First-principles data

We ran LDA on InBNP (P3m1) and found that its isotropic shear modulus μ (Hill approximation) is 81.89 GPa, its Young's modulus E in the Hill approximation is 206.9 GPa, its second-order elastic constant C11 is 266.7 GPa, its second-order elastic constant C12 is 77.08 GPa, its second-order elastic constant C13 is 60.10 GPa and its second-order elastic constant C33 is 396.1 GPa. We ran r2SCAN+rVV10 on GaB2N2P (I-4m2) (remark: doubtful) and found that its effective mass of electrons is 0.48 m₀. When NbSiAs (P4/nmm) is calculated with PBE, the average DOS within approximately ±0.2 eV of the Fermi level is 0.211 states/eV per atom. When Rb2ZnCl4 (Pnma) is calculated with r2SCAN+rVV10, the volume per atom is 29.3 Å3/atom. Experiment gives Rb2ZnCl4 (Pnma) a volume of 29.95 Å³/atom (diffraction). We ran PBEsol+DMFT at 600 K on FeLi6Cl8 Suzuki phase and found that its share of the density of states projected onto magnetic ions at the poorer edge of that gap is 95 %. When a sheet of skippenite (Bi2Se2Te) (R-3m) (3 layers) is calculated with PET-OMat-S+D3(BJ) (machine-learned potential), the energy of cleavage is 0.35 J m⁻². When Sc2O2Se (P-3m1) is calculated with r2SCAN, the magnetic moment is 0.00 μ_B/atom. We ran HSE06 on InCsBr3 (P2_1/c) and found that its calculated band-gap energy is 1.31 eV.